Computed values

compound; symmetry; case; method; remark; result; expt.
NbMnRuIr; F-43m; -; r2SCAN; -; "m(Mn) 3.97 μ_B; m(Ru) 0.51 μ_B; m(Ir) 0.35 μ_B"; -
HfSnO4; Cmmm; temperature: 300, grain: 1000; Boltzmann equation in r2SCAN; -; "mean κ_lat at T = 300 K obtained by solving the phonon Boltzmann equation with r2SCAN force constants 32.82 W/m·K; lowest principal lattice thermal conductivity at 300 K from the phonon Boltzmann equation with r2SCAN force constants 25.24 W/m·K; ratio of largest to smallest principal lattice thermal conductivity at 300 K from the phonon Boltzmann equation at the r²SCAN level 1.84; average phonon linewidth-to-frequency ratio at 300 K from the Boltzmann transport equation with r2SCAN 1.04 %; r2SCAN BTE coherent share of κ_lat at 300 K 0.95 %; average lattice thermal conductivity at 300 K for a grain size of 1000 nm (BTE, r2SCAN) 27.58 W/m·K"; -
TiRh2Cu; P4/mmm; -; r2SCAN; -; "interband ε_2 at 0.5 eV 41; interband ε_2 at 0.75 eV 33; interband ε_2 at 1 eV 29; interband ε_2 at 1.25 eV 26; interband ε_2 at 1.5 eV 34; interband ε_2 at 2 eV 45"; -
orthorhombic BeSiN2; Pna21; -; strained cells' levels (r2SCAN, without spin-orbit coupling); -; hole deformation potential 3.0 eV; -
Gd2W3O12; Pbcn; -; r2SCAN and HSE06; -; "position of the strongest infrared absorption band 826 cm-1; integrated IR intensity (strongest peak) 4044 km/mol; summed IR intensity ΣI_IR 14622 km/mol; wavenumber of the highest-lying longitudinal polar phonon 1002 cm-1"; -
BaLaAgO3; P21/m; -; r2SCAN; -; "effective mass m_n* for electrons 6° away from [10−1] 0.91 m_e; electron effective mass along [010] 1.1 m_e; effective mass m_n* for electrons 23° away from [101] 1.9 m_e"; -
Ra2PoO; P4/nmm; -; r2SCAN+rVV10; -; "valence-band hole effective mass within the ab plane 4.3 m_e; hole effective mass along [001] 0.38 m_e"; -
Ta0.25V0.75; Im-3m; random mixed crystal; r2SCAN; -; "energy of mixing 45.0 meV atom⁻¹; solid-solution interaction parameter W 0.240 eV per shared site; crystallographic density D_x 9.53 g/cm3; departure of the cell volume from Vegard's law (positive if larger) 1.2 %"; -
chalcopyrite ZnSiP2; -; uniaxial strain ε = -2% along [110]; PBEsol; doubtful; static relative permittivity 12; unstrained ZnSiP2 (I-42d): static permittivity 11.2
La3AlS6; P3m1; -; r2SCAN; -; "crystallographic density D_x 4.252 g/cm3; mean distance to the closest neighbouring atom 2.720 Å; a-axis length 4.488 Å; unit-cell parameter c 14.24 Å; average Al-site bond length (4 nearest neighbors) 2.535 Å"; -
Mg3InGaO6; R3m; neutral O-site vacancy (V_O); r2SCAN; -; vacancy-induced change in total magnetic moment 0.00 μ_B; -
Sc2Ru5InSi2; P4/mbm; -; r2SCAN; -; "Drude plasma frequency 3.27 eV; √⟨v_F²⟩ 3.24 ×10⁵ m/s; product of resistivity and mean free path 17.1 ×10⁻¹⁶ Ω m²; ω_p,min 2.19 eV; largest principal plasma frequency 4.74 eV; ρλ product along the best axis 9.00 ×10⁻¹⁶ Ω m²"; -
Y2RhZn2; C2/c; -; r2SCAN; -; "unscreened free-electron (Drude) plasma energy 2.91 eV; minimum unscreened plasma energy over polarizations 2.23 eV; energy of the lowest-lying plasmon 12.67 eV; LSPR quality factor −ε′/ε″ (λ = 633 nm) 0.22; opaque-surface solar absorptance α_sol 40 %; T_lum (film thickness 10 nm) 29 %"; -
LiTlO2; P3m1; -; mTASK; -; calculated band gap 2.2 eV; -
Ti3SiC2; P63/mmc; -; r2SCAN; -; total magnetic moment per atom 0.0 Bohr magnetons per atom; -
TaNb4; I4/mmm; -; PBEsol; -; "frequency of the lowest Γ-point optical mode (negative values denote imaginary frequencies) 60.34 cm-1; e-ph resistivity at 300 K (I ∥ ab) 18.09 micro-ohm cm; phonon-induced electrical resistivity in the c direction at 300 K 19.57 micro-ohm cm; electron-phonon coupling constant λ 1.237; mean free path l_e of conduction electrons at 300 K 2.563 nm"; Nb0.8Ta0.2 (alloy, Im-3m): electron–phonon coupling constant 0.77 (by McMillan's formula, McMillan formula with mu*=0.13)
Y6CoTe5; C2/m; -; r2SCAN+rVV10; -; "shortest Y–Co bond length 2.63 Å; shortest Y–Te bond length 3.09 Å"; -
Ag2ZnScF7; Imm2; -; r2SCAN; -; "powder SHG coefficient 0.14 pm/V; largest nonlinear optical coefficient d with fundamental and second harmonic polarised in the same direction 0.19 pm/V; Miller's delta 0.034 pm/V"; -
ZrNi2BeBC(001) surface; I4mm; spin-restricted; r2SCAN; -; surface energy σ 1.8 J m-2; -
Rb3Tl3PbCl8; R-3m; -; HSE06; -; calculated band gap 4.5 eV; -
Ba2PbTeO6; C2/m; -; r2SCAN; -; "shortest Te–O bond length 1.94 Å; shortest Pb–O bond length 2.45 Å; shortest Ba–O bond length 2.71 Å"; -
CaMgCo2Ge2; P-3m1; -; r2SCAN; -; "mean net atomic charge of Ca from Bader analysis 1.41 e; mean net atomic charge of Mg from Bader analysis 1.60 e; mean net atomic charge of Co from Bader analysis -0.54 e; mean net atomic charge of Ge from Bader analysis -0.96 e"; -
Bi3O4Br; Pnna; -; r2SCAN; -; "electron DOS effective mass 0.37 m_e; 300 K effective density of conduction-band states N_C 5.8e+18 cm⁻³; energy separation between the two lowest conduction bands 0.06 eV; hole effective mass m_h* 4.7 m_e; m_dh* 5.6 m_e; hole effective density of states (Nv) at 300 K 3.4e+20 cm⁻³"; -
YSc3Al4; Pmma; -; r2SCAN; -; "Y 4d partial density of states at the Fermi level per eV per Y atom 0.81; Sc 3d partial density of states at the Fermi level per eV per Sc atom 0.82; Al 3p partial density of states at the Fermi level per eV per Al atom 0.16"; -